First-principles data

Compound  Space group  System  experiment  Theory  Result
NiCaGe2O6  C2/c  -  -  r²SCAN+U  stiffness matrix element C46 6.1 GPa
Sc2Fe3Si  P63/mmc  neutral Si vacancy, Si-rich  -  r²SCAN  ΔEf without atomic relaxation 4.16 eV; change in total magnetization 0.0 μ_B
scandium(0001)/B-ended scandium diboride (11−21) (aluminium diboride structure) stack  -  -  -  r²SCAN+rVV10  W_sep 4.66 J/m²; effective work of adhesion min(W_sep, 2γ_metal) 3.00 J/m²; contact angle θ 0 degrees; separation between the metal and substrate slabs 1.54 Å
In2CuLiSe4  I-4  -  -  r²SCAN+rVV10  electron DOS effective mass 0.13 m_e; CB effective density of states at 300 K 1.2e+18 cm^-3; splitting between the lowest and second-lowest conduction bands 1.57 eV; hole effective mass mh* 1.1 m_e; hole DOS mass mdh 2.9 m_e; 300 K effective density of valence-band states NV 1.3e+20 cm^-3
wurtzite-stannite Cu2MgSiSe4  -  -  volume = 21.98 Å³/atom (293 K, diffraction)  GGA-PBEsol  mean atomic volume 22 A^3/atom
Ru2NiYC  P4/mmm  -  -  r²SCAN  net magnetization 0.18 T; electron spin polarisation at εF -56 %
BeP2  P21/c  at 5 GPa  -  GGA-PBEsol  mean atomic volume 15 A^3/atom
SnMgF6  R-3  -  -  HSE  computed direct band gap 7.86 eV; computed electronic band gap Eg with SOC included 7.83 eV
K2PdF4  C2/m  -  -  r²SCAN shifted to the HSE06 gap  direct optical absorption onset E_onset at 1 μm⁻¹ 4.45 eV; computed excess of the optical onset over the energy gap 0.09 eV; direct optical absorption onset E_onset at 10 μm⁻¹ 7.24 eV; direct-transition absorption coefficient α(589 nm) 0.00 per μm; ideal solar cell efficiency for a 0.5 μm thick absorber with direct absorption only 0.0 %
In9HfLa2  P4/mmm  -  -  r²SCAN  bulk resistivity times mean free path along the axis where the product is largest 24.0 ×10⁻¹⁶ Ω m²
CaY2Te2Se2  P2/m  -  -  r²SCAN+rVV10  stiffness matrix element C11 87.3 GPa; stiffness matrix element C12 23.2 GPa; stiffness matrix element C13 26.2 GPa; stiffness matrix element C22 84.0 GPa; stiffness matrix element C23 22.6 GPa; stiffness matrix element C33 61.8 GPa
Ca6SnO8  Fm-3m  interstitial Sn  -  r²SCAN with HSE06 band edges  (4+/2+) level relative to the valence band maximum 2.04 eV; (4+/2+) level's depth below the conduction band minimum 2.86 eV; (2+/0) level relative to the valence band maximum 4.05 eV; (2+/0) level's depth below the conduction band minimum 0.85 eV; (0/-) level relative to the valence band maximum 4.81 eV; (0/-) level's depth below the conduction band minimum 0.09 eV
ordered Na0.6Li0.4Br0.6Cl0.4  I4/mmm  -  -  r²SCAN+rVV10  dNN(Li–Cl) 2.34 Å; dNN(Na–Cl) 2.80 Å; dNN(Na–Br) 2.86 Å
monoclinic CoCsPO4  -  -  -  r²SCAN+U  me* along b 21 m_e; me* along a 34 m_e
IrNiCrW  Pmmm  -  -  r²SCAN  D(EF) 0.45 per eV per atom
NiFe6P4  P-6m2  -  -  r²SCAN + spin-orbit coupling  local orbital moment on Ni for spin quantisation along the c axis 0.006 μ_B